monoclinic BaGe2F6 in C2/c was studied in r2SCAN+SOC, where its valence spin splitting equals 0.00 meV, its valence spin splitting coefficient α equals 0.00 eV Å, its conduction spin splitting equals 0.00 meV and its conduction spin splitting coefficient α equals 0.00 eV Å.
rhombohedral La4Y3MgTe8 in R-3m was studied in r2SCAN+rVV10, where its interband ε2 (3 eV) equals 2.4 and its interband ε2 (5 eV) equals 9.9.
trigonal BaGaIO6 in P312 was studied in hybrid DFT (HSE06), where its energy of formation equals -1.5 eV per atom.
Within hybrid DFT (HSE06), tetragonal Cs2NaZrTeI5 in I4 is found to have a calculated least direct gap of 2.33 eV and a calculated band gap with spin-orbit coupling of 2.13 eV.
monoclinic ordered PbSnSeTe0.5S0.5 in Cm (+1.6% axial strain in the [010] direction) was studied in DFT (r2SCAN) (remark: without LO-TO splitting), where its top optical phonon equals 179 cm⁻¹.
monoclinic YFeIn in C2/m (at 2 GPa) was studied in PBEsol+DMFT, where its largest lasting moment of a d shell in the paramagnet equals 0.644 μB, its largest instantaneous moment of a d shell equals 1.865 μB and its mass enhancement of the quasiparticles equals 1.767.
BaSr3Mg2As2P2 in Cm was studied in DFT (r2SCAN), where its mean electronic relative permittivity equals 7.366 and its long-wavelength refractive index (mean over directions) equals 2.714.
tetragonal Cu3PS4 in I-42m was studied in DFT (r2SCAN), where its largest shear thickness coupling k2 equals 0.5 %, its largest clamped film e31f equals 0.16 C/m² and its largest harvesting figure equals 0.3 GPa.
orthorhombic Zn2InPN4 in Pmn2_1 was studied in DFT (r2SCAN), where its calculated band gap equals 1.9 eV.
Pr2MnTiO6 in P21/c was studied in r2SCAN+U, where its free path beyond which half of the heat is carried at 300 K by the Boltzmann equation in r2SCAN+U equals 51.3 nm and its share of the heat-carrying phonons' scattering that is by four-phonon collisions at 300 K by the Boltzmann equation in r2SCAN+U equals 6.0 %.
Within r2SCAN+rVV10, rhombohedral Ge3Sb4 in R-3m is found to have an energy of formation of 0.2 eV per atom.
SrAg2V4O12 in P4/nbm was studied in hybrid DFT (HSE06), where its calculated least direct gap equals 3.80 eV, its density equals 4.06 g/cm³ and its energy above competing phases equals -23 meV/atom.
Within optB88-vdW, monoclinic Zr3S4Se2 in Cm (remark: doubtful: it includes the strain energy of another functional's geometry) is found to have an energy of formation of -1.7 eV per atom.
monoclinic YSc2In3S6 in C2/m (using the YSc2In3Se6 cell parameters) was studied in B1WC, where its calculated band gap equals 1.4 eV.
Within DFT (LDA), SrC2 in P42/mnm is found to have a volume of 19 Å³ per atom. In experiments on SrC2 (I4/mmm), the volume is 19.09 Å³/atom (diffraction).
monoclinic Tb2Fe14Ga3C2 in C2/m was studied in r2SCAN+DMFT at 600 K with a fixed double counting (remark: 4f levels left out), where its daylight transmittance of a metal's 10 nm film by DMFT equals 23 %, its paramagnet's gap in DMFT's optics equals 0.0 eV, its weight of the conductivity under 0.5 eV by DMFT, as a share of the bands' equals 90 %, its absorption coefficient at 5000 nm by DMFT equals 25.5 per μm, its reflectance at 5000 nm by DMFT equals 82 % and its solar absorptance of a flat surface by DMFT equals 37 %.
Ga3In2P4Sb in Cm was studied in optPBE-vdW, where its volume equals 25 Å³ per atom.
monoclinic Bi5Zr2O12 in C2/m was studied in DFT (r2SCAN), where its energy above hull equals 95 meV/atom, its cohesive energy equals 4.93 eV/atom, its density equals 8.06 g/cm³ and its formation energy with spin-orbit coupling equals -1.814 eV/atom.
orthorhombic TeO3 in Pna2_1 was studied in DFT (r2SCAN), where its electrons per atom (filled shells, Te 5s) equals 0.7, its band centre from the valence band top (filled shells, Te 5s) equals -10.16 eV, its electrons per atom (filled shells, Te 5p) equals 1.3, its band centre from the valence band top (filled shells, Te 5p) equals -5.78 eV, its electrons per atom (filled shells, O 2p) equals 5.0 and its band centre from the valence band top (filled shells, O 2p) equals -2.41 eV.
trigonal Sr2Bi2Te5 in P-3m1 was studied in DFT (r2SCAN), where its distance from the electrons' edge to the other spin's equals 0.00 eV, its electrons' distance to the next band at their edge equals 0.40 eV, its holes' least distance to the next band, among the states near their edge equals 0.68 eV, its hole mass in the lightest direction equals 0.39 mₑ, its hole mass in the heaviest direction equals 8.43 mₑ and its distance from the holes' edge to the other spin's equals 0.00 eV.
tetragonal ThCo2As2 in P4/nmm was studied in DFT (r2SCAN), where its bulk modulus equals 158 GPa.
Within DFT (r2SCAN), orthorhombic CsSrHgF6 in Imma is found to have a sizes of spin moments (with spin-orbit coupling, Hg) of 0.32 μB.
Within HSE06+D3, trigonal Al3As3Si3Se2S in P31m is found to have a highest zone-centre vibration of the computed cell of 509.9 cm⁻¹ and an energy of mixing from AlAsSiS and AlAsSiSe in the P3m1 structure of -1.881 meV/atom.
Within r2SCAN+rVV10, Ge-Te-Sb glass (30 at.% Te and 25 at.% Sb, balance Ge) (remark: a learned potential made the glass) is found to have a density of 5.596 g/cm³, a Young's modulus of 35.048 GPa, a mean coordination of 3.223, a mean bond length of 2.672 Å and a formation energy of 0.104 eV/atom.
Within DFT (r2SCAN), the (20-21) surface of Hf2InN in P63/mmc is found to have a surface energy of 1.6 J/m².
wolframite InTaO4 was studied in optB86b-vdW, where its bulk modulus equals 176 GPa. In the lab, InTaO4 (P2/c) shows a bulk modulus of 179 GPa (wolframite).
Within r2SCAN with HSE06 band edges, a vacancy on the O sublattice in monoclinic NaVO2F2 in P2_1 (Wyckoff position 2a (0.22, 0.04, 0.56)) (remark: further charges may be stable) is found to have a transition level above valence band (+2/+1) of 2.44 eV and a transition level below conduction band (+2/+1) of 1.42 eV.
Hole carriers in monoclinic BaMo2O4(PO4)2 in P2_1/c was studied in r2SCAN+SOC (remark: The holes are so heavy that they may hop rather than move in bands, which the calculation assumes), where its highest power factor over relaxation time (300 K) equals 8.7 ×10¹⁰ W/(m K² s), its highest power factor over relaxation time (600 K) equals 10 ×10¹⁰ W/(m K² s) and its highest power factor over relaxation time (900 K) equals 10 ×10¹⁰ W/(m K² s).
Within r2SCAN with HSE06 band edges, a native O interstitial in cubic SrSiO3 in Pm-3m is found to have an emission width at 300 K (hole capture at charge -2) of 0.92 eV.
rhombohedral Na2MnGeF6 in R3 was studied in r2SCAN+U, where its field gradient Vzz (Mn) equals 0.03 ×10²¹ V/m², its field gradient's asymmetry (Mn) equals 0.00, its quadrupole coupling size (Mn) equals 0.238 MHz, its highest NQR line (Mn) equals 0.071 MHz, its field gradient Vzz (Ge) equals -1.40 ×10²¹ V/m² and its field gradient's asymmetry (Ge) equals 0.00.
triclinic YPSe3S in P-1 was studied in hybrid DFT (HSE06), where its calculated band gap equals 2.4 eV.
La2Ni3AgSb4 in P-4m2 was studied in DFT (r2SCAN), where its states at the Fermi level equals 0.35 per eV per atom.